Computed values

r²SCAN predicts that zinc-blende GaN (F-43m) has a V/N of 11.7 Å3/atom. When GaN (P63mc) is measured, the volume is 11.52 Å³/atom (diffraction).
r2SCAN+rVV10 gives manganese(III) hydroxide (Mn(OH)3) (P1) a D_calc of 3.40 g/cm³ and a signed distance to the hull of all other phases (positive above) of 31 meV atom⁻¹.
the Bethe-Salpeter equation (on r2SCAN's bands) predicts that antiferroelectric potassium cyanide (gap: G0W0) has a BSE-calculated electron–hole binding energy of the lowest-lying spin-singlet exciton of 3.410 eV, a first bright exciton energy above S_1 of 0.000 meV, an E(first non-dark singlet) − E(S_1) of 0.000 meV, a total oscillator strength of the first bright excitonic transition of 0.55 per nm³, a polarization-maximized oscillator strength of the lowest bright excitonic transition of 1.6 per nm³ and an E(S_1) − E(T_1) of 1369.0 meV.
r2SCAN+rVV10 gives ordered Na1.5Li0.5SO4 (P-3m1) a net spin moment of 0.00 Bohr magnetons per atom.
linear response in PBEsol gives Y4AsS3 (I4/mmm) an electron-phonon coupling parameter λ_el-ph of 0.46.
r2SCAN+rVV10 gives Zn2CoSe3·8H2O (P21) a heat of formation of -0.96 eV atom⁻¹.
r2SCAN+U gives zinc chromate (ZnCrO4) (I-4) a D_calc of 2.66 g/cm³.
DFT (r2SCAN) predicts that manganese dioxide (MnO2) (Pbcn) (start: r²SCAN) has a starting DFT (r2SCAN) gap for G0W0 of 0.92 eV.